Calculated properties

[DFT-r2SCAN] Ca₂Cu₃InGa₄ in P4̄m2: elastic constant C11 = 122 GPa, elastic constant C12 = 31.7 GPa, elastic constant C13 = 61.8 GPa, elastic constant C33 = 113 GPa, elastic constant C44 = 36.5 GPa, elastic constant C66 = 29.6 GPa
[r2SCAN+rVV10 shifted to the HSE06 gap] CuPd₃O₈ in C2/m: index of refraction along a at a wavelength of 589 nm = 2.37, refractive index along c* at a wavelength of 589 nm = 3.43, refractive index for 589 nm light polarised parallel to the b-axis = 3.80
[DFT-HSE06] monoclinic HfO2 in P21/c, Lu on Hf's site next to S on O's site (remark: the host may rearrange around Lu_Hf–S_O(+5); Lu_Hf–S_O(+5) may not be converged; a level of Lu_Hf–S_O may be missing): metastable transition level ε(5+/4+) measured from the VBM = 2.06 eV, metastable transition level ε(5+/4+) measured down from the CBM = 3.62 eV
[DFT-r2SCAN] Mg₃Ag₄Zn₄ in I4/mmm: dip position in the reflection spectrum = 640 nm, dip reflectance = 67 %
[DFT-PBEsol] Ga4NP2Sb in P3m1, (11-20) surface, 9.5 Å film: surface ionisation energy = 4.65 eV
[DFT-r2SCAN] Na₄Pa₃TaN₈ in R3̄m: formation energy from the elements = -1.31 eV/atom
[DFT-r2SCAN] CoPt in I4₁/amd: total magnetic moment per atom = 1.21 μB/atom; vs experiment: CoPt (tetragonal, P4/mmm): saturation moment per atom 1.18 μB (low temperature)
[r2SCAN+rVV10] Cs₂K₂OCl₂ in I4/mmm: chlorine electric field gradient (Vzz) = -0.89 ×10²¹ V/m², chlorine electric field gradient (EFG) asymmetry parameter = 0.00, magnitude of the Cl quadrupole coupling constant = 1.77 MHz, highest-frequency Cl NQR line = 0.883 MHz
[DFT-PBEsol] calcite-type ZnCO₃: volume = 9.3 Å3/atom; vs experiment: volume 9.39 Å³/atom (diffraction)
[DFT-r2SCAN] FeRhIr2 in I-4m2: formation energy from the elements = -0.11 eV/atom
[MACE-MPA-0+D3(BJ) (machine-learned potential)] Sr₂TeBr₂ in R3̄m: incompressibility = 14 GPa
[DFT-r2SCAN] CuBSe1.5S0.5 in I-42d, configurationally random alloy: volume = 16.1 Å3/atom
[DFT-r2SCAN] LaEu2PdPt2Pb3 in Amm2: average Bader volume per La atom = 21.6 Å³, average Bader volume per Eu atom = 19.7 Å³, average Bader volume per Pd atom = 21.5 Å³, average Bader volume per Pt atom = 28.6 Å³, average Bader volume per Pb atom = 27.2 Å³
[r2SCAN + spin-orbit coupling] BaCaTe₂ in C2/m: electronic band gap at the r2SCAN+SOC level = 1.59 eV
[WC] TaMn₄Mo₅ in P4/mmm: total magnetic moment per atom = 0.48 μB/atom
[r2SCAN+rVV10] C₈H₁₄CuN₄O₆ in P2₁: B/G ratio = 2.63, longitudinal speed of sound = 4.15 km s⁻¹, shear wave velocity = 2.08 km s⁻¹, average acoustic velocity = 2.34 km s⁻¹, Debye temperature = 343 K, κ_min = 1.1 W/m-K